Computed values

rocksalt NbC (Fm-3m, #225) / PBEsol / average linear thermal expansion coefficient at room temperature: 5.391 ppm/°C / Grüneisen γ(300 K): 1.859 / constant-pressure heat capacity (Cp) at room temperature: 37.36 J/(mol K) / entropy (298.15 K): 34.08 J/(mol K) [expt.: linear thermal expansion coefficient = 6.5 10⁻⁶/K (face-centred cubic, 293 to 1273 K), heat capacity = 36.8 J/(mol K) (B1), standard entropy = 8.9 cal/(mol K) (298 K)]
rocksalt YS (Fm-3m, #225) / PBEsol / average linear thermal expansion coefficient at room temperature: 11.17 ppm/°C / Grüneisen γ(300 K): 1.855 / constant-pressure heat capacity (Cp) at room temperature: 46.98 J/(mol K) / entropy (298.15 K): 59.32 J/(mol K)
Na2In2SeS3 (Cm, #8) / PET-OMAD-S (machine-learned potential) / average linear thermal expansion coefficient at room temperature: 21.21 ppm/°C / Grüneisen γ(300 K): 1.585 / constant-pressure heat capacity (Cp) at room temperature: 194.64 J/(mol K) / entropy (298.15 K): 278.24 J/(mol K)
Al4Sb3P (P-43m, #215) / PBEsol / average linear thermal expansion coefficient at room temperature: 3.813 ppm/°C / Grüneisen γ(300 K): 0.498 / constant-pressure heat capacity (Cp) at room temperature: 179.20 J/(mol K) / entropy (298.15 K): 243.36 J/(mol K)
zincblende ZnS / PBEsol / average linear thermal expansion coefficient at room temperature: 6.723 ppm/°C / Grüneisen γ(300 K): 0.826 / constant-pressure heat capacity (Cp) at room temperature: 45.18 J/(mol K) / entropy (298.15 K): 58.56 J/(mol K) [expt.: linear thermal expansion coefficient = 7 10⁻⁶/K (zincblende), Grüneisen parameter = -0.14 (zincblende, low-temperature limit, from thermal expansion), heat capacity = 11 cal/(mol K) (sphalerite, 298 K), standard entropy = 57.7 J/(mol K) (sphalerite, 298.15 K)]
zincblende BN / PBEsol / average linear thermal expansion coefficient at room temperature: 1.624 ppm/°C / Grüneisen γ(300 K): 0.825 / constant-pressure heat capacity (Cp) at room temperature: 16.208 J/(mol K) / entropy (298.15 K): 6.616 J/(mol K) [expt.: linear thermal expansion coefficient = 4.8 10⁻⁶/K (zincblende, 294 to 773 K), heat capacity = 15.96 J/(mol K) (300 K, handbook value); BN (P63/mmc): standard entropy = 15 J/(mol K) (298.15 K, evaluated compilation)]
B2 CaHg / PET-OMAD-S (machine-learned potential) / average linear thermal expansion coefficient at room temperature: 23.98 ppm/°C / Grüneisen γ(300 K): 1.784 / constant-pressure heat capacity (Cp) at room temperature: 50.58 J/(mol K) / entropy (298.15 K): 96.30 J/(mol K)
B2 CoAl (Pm-3m, #221), 6 GPa / PBEsol / average linear thermal expansion coefficient at room temperature: 7.816 ppm/°C / Grüneisen γ(300 K): 1.590 / constant-pressure heat capacity (Cp) at room temperature: 43.10 J/(mol K) / entropy (298.15 K): 40.08 J/(mol K) [expt.: CoAl (cubic, Pm-3m) at ambient pressure: standard entropy = 54.4 J/(mol K) (298 K)]
HfTaC2 (P4/mmm, #123) / PET-OMAD-S (machine-learned potential) / average linear thermal expansion coefficient at room temperature: 5.941 ppm/°C / Grüneisen γ(300 K): 1.780 / constant-pressure heat capacity (Cp) at room temperature: 74.92 J/(mol K) / entropy (298.15 K): 81.24 J/(mol K) [expt.: HfTaC2 (alloy, Fm-3m): linear thermal expansion coefficient = 7.41 10⁻⁶/K (95.7% dense, 298 to 2273 K)]
Hf2Ni2SnGe (P-4m2, #115) / PET-OMAD-S (machine-learned potential) / average linear thermal expansion coefficient at room temperature: 8.420 ppm/°C / Grüneisen γ(300 K): 1.546 / constant-pressure heat capacity (Cp) at room temperature: 142.68 J/(mol K) / entropy (298.15 K): 196.50 J/(mol K)
Cd2TeSe (Cm) / PET-OMAD-S (machine-learned potential) / average linear thermal expansion coefficient at room temperature: 4.228 ppm/°C / Grüneisen γ(300 K): 0.440 / constant-pressure heat capacity (Cp) at room temperature: 97.08 J/(mol K) / entropy (298.15 K): 183.44 J/(mol K)
B1 CsF / PET-OMAD-S (machine-learned potential) / average linear thermal expansion coefficient at room temperature: 36.84 ppm/°C / Grüneisen γ(300 K): 1.819 / constant-pressure heat capacity (Cp) at room temperature: 51.58 J/(mol K) / entropy (298.15 K): 94.16 J/(mol K) [expt.: linear thermal expansion coefficient = 33.6 10⁻⁶/K (NaCl structure, 250 K), Grüneisen parameter = 1.49 (NaCl structure, 298 K, thermal expansion data), heat capacity = 12.21 cal/(mol K) (298 K), standard entropy = 92.8 J/(mol K) (298 K)]